YB2C2 (I4/mcm) (on the lattice of CaB2C2) was studied in PBEsol, where its calculated E_gap equals 0.0 eV. Experiment gives unstrained YB2C2 (P4/mbm) a band gap of 0 eV (a metal, no gap).
The (1 0 0) face of FrGaSSe (No. 2) (slab thickness = 11.1 Å) was studied in HSE06, where its calculated E_gap equals 3.4 eV.
NiCuAl (No. 74) was studied in PBEsol, where its calculated E_gap equals 0.0 eV.
Within GW (G0W0@PBEsol), delafossite CuInO2 (No. 166) is found to have a calculated E_gap of 1.4 eV.
The (101) surface of AgBiF4 (P4/mmm) (6.5 Å film) was studied in PBEsol, where its calculated E_gap equals 2.4 eV.
Gd3LuMgSi3O13 (No. 173) was studied in HSE06, where its calculated E_gap equals 6.1 eV.
Within HSEsol, GaBNP (No. 26) (-1.2% [100] uniaxial strain) is found to have a calculated E_gap of 1.2 eV.
Within evGW0@r2SCAN, BaScLiSSe2 (No. 63) ((100)-plane biaxial strain: +1%) is found to have a calculated E_gap of 2.9 eV.
Pb3S2I2 (No. 12) was studied in HISS, where its calculated E_gap equals 2.3 eV.
K4MgI6 (No. 229) was studied in HSE06, where its calculated E_gap equals 4.4 eV.
Within LDA, NaFeHfTe4 (Cm) is found to have a calculated E_gap of 0.0 eV.
Within r2SCAN, MoZn8 (No. 139) is found to have a calculated E_gap of 0.0 eV.
TiW2AlC2 (P63/mmc) (+1.5% biaxial strain in the (0001) plane) was studied in PBEsol, where its calculated E_gap equals 0.0 eV.
1T-PdSe2 (No. 164) (under 5 GPa pressure) was studied in r2SCAN-L, where its calculated E_gap equals 0.0 eV. Measurements on PdSe2 (layered pentagonal, Pbca) at ambient pressure find a band gap of 0.5 eV (optical transmission and reflection).
Within rev-vdW-DF2, Zr3SSe3Te2 (No. 156) is found to have a calculated E_gap of 0.0 eV.
SbClF3 (No. 6) was studied in HSE06, where its calculated E_gap equals 4.0 eV.